Calculated properties

r²SCAN+U+rVV10 gives Hg3VO2F6 (R-3m) a ρ of 7.87 g/cm^3 and an energy above the convex hull of competing phases of -21 meV per atom.

r²SCAN+rVV10 gives orthorhombic As2CaPd5Si (Cmcm) a ρ of 7.91 g/cm^3, an energy above the convex hull of competing phases of 128 meV per atom, an energy of cohesion of 4.55 eV atom⁻¹ and an electronic DOS g(EF) of 0.42 per eV per atom.

PBEsol predicts that Tl4AgInTe4 (I222) has a ρ of 7.67 g/cm^3.

r2SCAN predicts that tetragonal Ba2CoH5 (I4mm) has a ρ of 4.60 g/cm^3, an energy above the convex hull of competing phases of 47 meV per atom, an energy of cohesion of 3.06 eV atom⁻¹ and an electronic DOS g(EF) of 0.07 per eV per atom.

r²SCAN+rVV10 predicts that tetragonal As2BaBe2 (I4/mmm) has a ρ of 5.18 g/cm^3 and an energy of cohesion of 4.02 eV atom⁻¹.

r²SCAN+U predicts that orthorhombic F4Fe (Cmce) has a ρ of 3.49 g/cm^3 and an energy above the convex hull of competing phases of 29 meV per atom.

r2SCAN predicts that tetragonal MgPt (P4/mmm) (nonmagnetic calculation) has a ρ of 11.79 g/cm^3, an energy of cohesion of 4.61 eV atom⁻¹ and an electronic DOS g(EF) of 0.20 per eV per atom.

r²SCAN+rVV10 gives tetragonal CuLiO (I4/mmm) a ρ of 4.32 g/cm^3, an energy above the convex hull of competing phases of 4 meV per atom and an energy of cohesion of 4.17 eV atom⁻¹.

r²SCAN+U gives tetragonal F4MnPd (P-42_1m) a ρ of 4.83 g/cm^3 and an energy above the convex hull of competing phases of 18 meV per atom.

PBE predicts that tetragonal B2Rh5Ta3 (P4/mbm) has a ρ of 13.17 g/cm^3, an energy above the convex hull of competing phases of 219 meV per atom, an energy of cohesion of 6.99 eV atom⁻¹ and an electronic DOS g(EF) of 0.74 per eV per atom.

r²SCAN+rVV10 predicts that orthorhombic As2Se2Te (Cmc2_1) has a ρ of 4.95 g/cm^3, an energy above the convex hull of competing phases of 39 meV per atom and an energy of cohesion of 2.86 eV atom⁻¹.

r²SCAN+rVV10 predicts that orthorhombic LuTe2 (Immm) has a ρ of 8.26 g/cm^3, an energy above the convex hull of competing phases of 37 meV per atom, an energy of cohesion of 4.45 eV atom⁻¹ and an electronic DOS g(EF) of 0.29 per eV per atom.

r²SCAN+rVV10 gives orthorhombic As2S3 (Pna2_1) a ρ of 3.27 g/cm^3 and an energy of cohesion of 3.23 eV atom⁻¹. Experimentally, As2S3 (phase not stated) has a density of 3.43 g/cm³ (300 K) and a cohesive energy of 3.32 eV per atom (heats of formation).

PBE predicts that hexagonal B4NiZr (P-62m) has a ρ of 5.83 g/cm^3, an energy above the convex hull of competing phases of 154 meV per atom, an energy of cohesion of 6.43 eV atom⁻¹ and an electronic DOS g(EF) of 0.57 per eV per atom.

r2SCAN gives tetragonal Ga3Ta (I4/mmm) a ρ of 10.41 g/cm^3, an energy of cohesion of 4.32 eV atom⁻¹ and an electronic DOS g(EF) of 0.16 per eV per atom.

r2SCAN predicts that hexagonal Mo2NSi3Ti3 (P6_3/mcm) has a ρ of 5.98 g/cm^3, an energy above the convex hull of competing phases of -24 meV per atom, an energy of cohesion of 5.87 eV atom⁻¹ and an electronic DOS g(EF) of 0.44 per eV per atom.

r²SCAN+rVV10 gives triclinic Ag3Te2Tl (P-1) a ρ of 8.24 g/cm^3 and an energy of cohesion of 2.97 eV atom⁻¹.

PBEsol gives CuSe2 (Pa-3) a ρ of 6.659 g/cm^3, a nearest-neighbor distance averaged over all atoms of 2.422 Å, a unit cell dimension a of 6.045 Å and an average of the 6 shortest interatomic distances from the Cu site of 2.531 Å. When it is measured, a = 6.123 Å.

r2SCAN gives cubic CoPt3 (Pm-3m) a ρ of 18.44 g/cm^3, an energy of cohesion of 5.58 eV atom⁻¹ and an electronic DOS g(EF) of 0.79 per eV per atom.

r2SCAN predicts that NiCuSi (P63/mmc) has a ρ of 7.44 g/cm^3, an energy above the convex hull of competing phases of 48 meV per atom, an energy of cohesion of 4.68 eV atom⁻¹ and an electronic DOS g(EF) of 0.23 per eV per atom.

r2SCAN gives SrYAgS3 (C2/m) a ρ of 4.52 g/cm^3, an energy above the convex hull of competing phases of 4 meV per atom and an energy of cohesion of 4.82 eV atom⁻¹.

r2SCAN predicts that orthorhombic CaKO8 (Iba2) has a ρ of 2.05 g/cm^3, an energy above the convex hull of competing phases of 126 meV per atom and an energy of cohesion of 3.38 eV atom⁻¹.

PBE predicts that TlTeS2 (C2/m) has a ρ of 6.03 g/cm^3, an energy above the convex hull of competing phases of 39 meV per atom, an energy of cohesion of 2.76 eV atom⁻¹ and an electronic DOS g(EF) of 0.03 per eV per atom.

r2SCAN gives schiavinatoite (BNbO4) a ρ of 5.23 g/cm^3, an energy above the convex hull of competing phases of -53 meV per atom and an energy of cohesion of 6.80 eV atom⁻¹. In experiments on BNbO4 (I41/amd), the density is 5.27 g/cm³ (zircon type, X-ray density).

r2SCAN predicts that AgBC4N4 (P-43m) has a ρ of 1.95 g/cm^3, an energy above the convex hull of competing phases of 585 meV per atom and an energy of cohesion of 5.56 eV atom⁻¹. In experiments on it, the density is 1.964 g/cm³ (cubic, X-ray density).

r²SCAN+rVV10 gives rhombohedral AcClF4Pb (R3m) a ρ of 7.26 g/cm^3, an energy above the convex hull of competing phases of 93 meV per atom and an energy of cohesion of 5.13 eV atom⁻¹.

r2SCAN predicts that cubic Al2OZr6 (Fm-3m) has a ρ of 5.92 g/cm^3, an energy of cohesion of 5.78 eV atom⁻¹ and an electronic DOS g(EF) of 0.16 per eV per atom.

r²SCAN+rVV10 predicts that tetragonal SbScTi3 (P4/nmm) has a ρ of 5.31 g/cm^3, an energy of cohesion of 4.85 eV atom⁻¹ and an electronic DOS g(EF) of 0.903 per eV per atom.

PBEsol predicts that SrCuSi (P-6m2) has a ρ of 4.53 g/cm^3 and an electronic DOS g(EF) of 0.55 per eV per atom.

PBE gives tetragonal Au4In2K (I4/mcm) a ρ of 10.49 g/cm^3, an energy above the convex hull of competing phases of -29 meV per atom, an energy of cohesion of 2.82 eV atom⁻¹ and an electronic DOS g(EF) of 0.273 per eV per atom.

r²SCAN+rVV10 gives tetragonal AgBSiTe4 (I-4) a ρ of 5.75 g/cm^3 and an energy of cohesion of 3.44 eV atom⁻¹.

r²SCAN+rVV10 predicts that tetragonal Cl4K3Rb (I4/m) has a ρ of 2.14 g/cm^3, an energy above the convex hull of competing phases of 37 meV per atom and an energy of cohesion of 3.36 eV atom⁻¹. When K0.75Rb0.25Cl (alloy, rock salt, Fm-3m) is measured, the density is 2.218 g/cm³ (300 K, X-ray density).